Computed values

(31-42)-oriented NiSc7Cl12 surface [#148], top layer Sc, then NiSc5Cl12, from the bulk band edges by DFT (r2SCAN) => surface electron affinity 3.25 eV
BeO [P42/mnm], at 5 GPa by DFT-PBEsol => lowest optical phonon at the zone centre (negative if imaginary) 173.4 cm⁻¹, mean lattice thermal conductivity at 300 K 249.2 W/(m K), lattice thermal conductivity across the c axis at 300 K 200.6 W/(m K), lattice thermal conductivity along the c axis at 300 K 346.4 W/(m K), mean lattice thermal conductivity at 300 K with a single isotope of each element 251.8 W/(m K) [measured: BeO (P63mc) at ambient pressure: thermal conductivity = 2.1 W/(cm K) (density 2.8 g/cm3), thermal conductivity = 272 W/(m K) (300 K, 99.5% BeO); BeO (bromellite, P63mc) at ambient pressure: thermal conductivity = 370 W/(m K) (in the basal plane)]
alpha-BaSn(PO4)2, positive charge carriers (holes) by HSE06 + spin-orbit coupling => Seebeck coefficient at 900 K (doping 1e+18 per cm³) 795 μV/K, Seebeck coefficient at 900 K (doping 1e+19 per cm³) 597 μV/K, Seebeck coefficient at 900 K (doping 1e+20 per cm³) 399 μV/K, Seebeck coefficient at 900 K (doping 1e+21 per cm³) 205 μV/K
FeIn(AsO4)2 [#119] by r2SCAN+U => rms displacement at 298 K (O, c) 0.080 Å, rms displacement at 298 K (O, perpendicular to c) 0.099 Å
FeAlB [#141] by DFT (r2SCAN) => net moment 0.50 μB per atom
SrLaCuTeS2 [#63] by hybrid DFT (HSE06) => calculated least direct gap 1.70 eV, calculated band gap with spin-orbit coupling 1.63 eV, calculated least direct gap with spin-orbit coupling 1.63 eV
NdRh3B [#221] by DFT (r2SCAN) => states at the Fermi level 0.55 per eV per atom
V4Mn3Fe [#47] by DFT (r2SCAN) (remark: metallic, and in good metals electrons carry most of the heat) => bulk over shear modulus 1.14, longitudinal sound speed 5.68 km/s, transverse sound speed 3.61 km/s, mean sound speed 3.97 km/s, Debye temperature 499 K, minimum lattice thermal conductivity 1.3 W/(m K)
Hf2ZrGe2 [P4/mbm], (301) surface by DFT (r2SCAN) => surface energy 2.03 J/m²
Ag3Sb [Pmmn], +0.75% biaxial strain in the (010) plane by HISS+SOC => density of states within about 0.2 eV of the Fermi level 0.110 states/eV per atom, energy relative to the unstrained cell 0.707 meV/atom, mean in-plane stress, positive in tension 0.751 GPa
Li2GeO3 [#36] by vdW-DF2 => calculated least direct gap 3.30 eV [measured: optical gap = 6.0 eV]
ordered Mg0.75Zn0.25O [#215], native magnesium interstitial (Mg_i) by r2SCAN with HSE06 band edges (remark: further charges may be stable) => unpaired electrons (charge +2) 0.00, unpaired electrons (charge +1) 1
Fm-3m Th(110) on Pna21 MgSiN2(010) by r2SCAN+rVV10 => shortest distance across 2.19 Å, interface dipole -0.225 eV
NaMg2(SO3)2(OH)·H2O [#2] by r2SCAN+rVV10 => mean on site force constant (Na) 41 N/m, mean on site force constant (Mg) 172 N/m, mean on site force constant (H) 265 N/m, mean on site force constant (S) 735 N/m, mean on site force constant (O) 344 N/m
Ca3Pt8Cu [#160] by DFT (r2SCAN) => plasma frequency 4.36 eV, rms Fermi velocity 4.70 ×10⁵ m/s, resistivity times mean free path 13.4 ×10⁻¹⁶ Ω m², lowest plasma frequency 4.34 eV, highest plasma frequency 4.42 eV, resistivity times mean free path along best axis 12.7 ×10⁻¹⁶ Ω m²
Rb2Ag2GeS4 [C2/c] by r2SCAN+rVV10 => energy of formation -0.80 eV per atom